Computed values

When electrons in Cu2HgSnSe2S2 (space group C2) is calculated with r2SCAN+SOC (remark: The undoped crystal's own electrons and holes change the coefficient by 10 μV/K or more up to 10¹⁸ per cm³ at 300 K, up to 10¹⁹ at 600 K and up to 10¹⁹ at 900 K, and the second set's often at heavier doping and lower temperature too. Those values hang on the gap, and on giving electrons and holes the same relaxation time. r2SCAN can close a real gap. HSE06 gives these bands a gap of 0.49 eV), the S at carrier concentration 1e+18 cm⁻³ and T = 900 K is -50 uV/K, the S at carrier concentration 1e+19 cm⁻³ and T = 900 K is -68 uV/K and the S at carrier concentration 1e+20 cm⁻³ and T = 900 K is -117 uV/K. We ran OFR2 on tetragonal Sn2In (space group I4/mmm) and found that its near-Fermi-level density of states (DOS, window half-width ≈ 0.2 eV) is 0.519 states/eV per atom. We ran r2SCAN+rVV10 with HSE06 band edges on Ru(10-10)/BeSiN2(010) (remark: this method failed a lab check: a barrier's change between two metals on one substrate) and found that its Ec − EF at the interface is 3.72 eV and its EF − Ev at the interface is 2.78 eV. We ran r2SCAN meta-GGA on monoclinic CuY2Si2 (space group C2/m) and found that its magnetic moment per atom is 0.2 Bohr magnetons per atom. When Fm-3m Pt(110) on C2/c ZrMo2O8(001) is calculated with r2SCAN+rVV10 (remark: this method failed a lab check: work of separation), the work per unit area to separate the interface into two free surfaces is 1.18 J m-2. When cubic Pd12Y4P (space group Im-3m) is calculated with r2SCAN meta-GGA, the formation energy per atom is -0.9 eV atom⁻¹. When MgZnSe2 (space group Pmn21) is calculated with GGA-PBEsol (remark: without LO-TO splitting), the highest Γ-point phonon frequency is 310 cm^-1. When the point defect Hg_Zn in rhombohedral ZnMg5 (space group R32) (1 in 8) is calculated with DFT-LDA (remark: doubtful: it includes the strain energy of another functional's geometry), the energy of substitution is -0.8 eV. When tetragonal IrCrHf2 (space group P4/mmm) is calculated with r2SCAN meta-GGA, the saturation magnetization is 0.19 T and the spin polarization at EF is -62 %. When YRhAu2 (space group P4/mmm) is calculated with r2SCAN meta-GGA, the interband part of Im ε(ω) at a photon energy of 0.5 eV is 9.2, the interband part of Im ε(ω) at a photon energy of 0.75 eV is 12, the interband part of Im ε(ω) at a photon energy of 1 eV is 23, the interband part of Im ε(ω) at a photon energy of 1.25 eV is 34, the interband part of Im ε(ω) at a photon energy of 1.5 eV is 43 and the interband part of Im ε(ω) at a photon energy of 2 eV is 28. We ran GGA-PBEsol on magnesium metagermanate ilmenite and found that its calculated minimum vertical band gap is 4.069 eV. As measured, MgGeO3 (Pbca) has an optical gap of 5.68 eV (polycrystal, 295 K, diffuse reflectance). We ran HSE06+SOC on cubic aluminium antimonide (space group F-43m) and found that its intrinsic conductivity per unit relaxation time (σ/τ) at T = 900 K is 0.00083 ×10¹⁸ per Ω m s. We ran r2SCAN+U+rVV10 on rhombohedral MnMg3I8 (space group R-3m) and found that its mean atomic volume is 34 Å³/atom. When the (100) surface of Fe5Ni7 (space group C2/m) (15.8 Å film) is calculated with WC, the near-Fermi-level density of states (DOS, window half-width ≈ 0.2 eV) is 0.883 states/eV per atom, the spin polarization near EF is -66.85 % and the highest spin moment of any atom is 3.114 Bohr magnetons. When cubic MoGe (space group P2_13) is calculated with r2SCAN meta-GGA, the mean atoms-in-molecules (AIM) charge on Mo is 0.40 e and the mean atoms-in-molecules (AIM) charge on Ge is -0.40 e. We ran r2SCAN meta-GGA on KY(NH2)4 (space group C2/c) and found that its average atomic basin volume of potassium from Bader analysis is 21.0 Å3, its average atomic basin volume of yttrium from Bader analysis is 13.4 Å3, its average atomic basin volume of nitrogen from Bader analysis is 19.3 Å3 and its average atomic basin volume of hydrogen from Bader analysis is 5.2 Å3.